First-principles data

15R-SiC (R3m), P substituting for C (site 1 of 5), 1 in 20
functional: PBE+D4
remark: doubtful: it includes the strain energy of another functional's geometry
ΔE_sub: 2.55 eV

monoclinic Ca₂SbO₃(OH)₃ (Cm)
functional: r2SCAN
remark: without LO-TO splitting
highest Γ-point phonon frequency: 2775 1/cm

rhombohedral Ba₂MgAl₃ (R-3m)
functional: r2SCAN
average volume per atom: 27.4 A^3/atom

hexagonal CaZnPb (P6₃mc)
functional: r2SCAN
D_calc: 6.98 g/cm³
decomposition energy ΔEd (compound minus competing phases): -14 meV atom⁻¹
cohesion energy: 2.62 eV atom⁻¹
DOS at EF: 0.10 per eV per atom

tetragonal potassium tetrabromoplatinate(II) (P4/mmm), +2.4% biaxial strain in the (001) plane
functional: PBEsol
remark: doubtful
reciprocal of the direction-averaged inverse hole effective mass: 3.570 mₑ

cubic Mn₂Al₃ (P4₁32)
functional: r2SCAN
highest magnetic moment on any atom: 2.67 Bohr magnetons
μ_0M_s: 0.00 T
absolute spin polarisation at the Fermi level: 0.0 %
ferromagnetic stabilization energy relative to the lowest competing magnetic order: -131 meV per magnetic atom

orthorhombic K₂WAs₂ (Ibam)
functional: r2SCAN
average volume per atom: 30.3 A^3/atom

tetragonal GaAl₂PN₄ (I-42m)
functional: PET-MAD-S 1.6 (machine-learned potential)
remark: doubtful: it relaxed to a cell whose proportions differ from the given one's by over 8%
lowest ω_opt(Γ) (< 0 if imaginary): 127.2 1/cm

zinc oxide, -1.6% uniaxial strain along [1-100]
functional: Tersoff (force field)
lowest ω_opt(Γ) (< 0 if imaginary): 137.1 1/cm

trigonal Tl₃BrCl₂ (P-3m1)
functional: r2SCAN
average volume per atom: 29.6 A^3/atom

I-copper(I) tetrathiomolybdate (I-42m)
functional: r²SCAN+D4
D_calc: 3.98 g/cm³
decomposition energy ΔEd (compound minus competing phases): 59 meV atom⁻¹

arsenic triselenide, two-dimensional structure
functional: PBEsol
calculated Eg: 0.71 eV

ruthenium, at 3 GPa
functional: GFN1-xTB (tight binding)
lowest ω_opt(Γ) (< 0 if imaginary): 162.2 1/cm

tetragonal LuMn₂B₂ (I4/mmm), transition: Néel
functional: PBE linear response
Weiss temperature from linear-response exchange parameters: -209 K
magnon band width W_mag (linear-response method): 391 meV

Li2PtAl (F-43m)
functional: r²SCAN, from the optical spectrum
free-carrier plasma frequency ωp: 7.56 eV

monoclinic ordered Rb₀.₄Na₁.₅Li₀.₁O (C2)
functional: r2SCAN
D_calc: 3.12 g/cm³
decomposition energy ΔEd (compound minus competing phases): 23 meV atom⁻¹
cohesion energy: 2.94 eV atom⁻¹

hexagonal Cs₆HgC₄₈ (P6/mmm)
functional: r2SCAN
smallest principal value of ħω_p: 0.87 eV
solar-weighted absorptance of a planar surface: 53 %
plasmonic FOM (−Re ε/Im ε) at 633 nm: 1.51
R at 633 nm: 53 %
visible light transmittance of a film 10 nm thick: 94 %
reflectance difference between polarizations at 633 nm: 74 points

monoclinic Cu₂Co₂SnS₅ (C2)
functional: r2SCAN
maximum altermagnetic spin splitting: 0.24 eV
average altermagnetic spin splitting: 0.046 eV
altermagnetic (AM) stabilisation energy ΔE = min(E_non-AM) − min(EAM): 7.2 meV per magnetic atom

tetragonal hafnium monohydride (P4/nmm), element: H
functional: a learned potential, harmonic, on a structure that the potential relaxed and DFT didn't
MLIP-predicted lowest ω_opt(Γ) (< 0 if imaginary): 119 1/cm
highest Γ-point phonon frequency without LO-TO splitting (machine-learning potential): 1200 1/cm
lowest phonon frequency at cell-doubling wavevectors from a machine-learning potential (negative if imaginary): 65 1/cm
largest imaginary phonon frequency from a machine-learning potential (given as negative, 0 if none): 0 1/cm
maximum phonon frequency (machine-learning potential): 1219 1/cm
average phonon frequency from a machine-learning interatomic potential: 627 1/cm

hexagonal tungsten carbide
functional: r2SCAN
average volume per atom: 10.4 A^3/atom
measured: volume = 10.38 Å³/atom (diffraction)

NbZr3N4 (P-6m2)
functional: PBEsol
D_calc: 7.687 g/cm³
average nearest-neighbour interatomic distance: 2.236 Å
unit-cell parameter a: 3.106 Å
unit-cell parameter c: 10.93 Å
average of the 6 shortest interatomic distances from the Nb site: 2.214 Å

orthorhombic aluminum oxyiodide (Pmmn)
functional: r²SCAN+rVV10
D_calc: 4.93 g/cm³
decomposition energy ΔEd (compound minus competing phases): 201 meV atom⁻¹
cohesion energy: 4.68 eV atom⁻¹

tetragonal iron(II) molybdate (I4₁md)
functional: r²SCAN+U
E_f: -1.79 eV atom⁻¹
measured: FeMoO4 (phase not stated): formation enthalpy = -257.5 kcal/mol (298 K)

orthorhombic Y₂Mg₂S₅ (Cmcm)
functional: r²SCAN+rVV10
relative mass loss Δm/m0 for the first S removal step: 3.7 %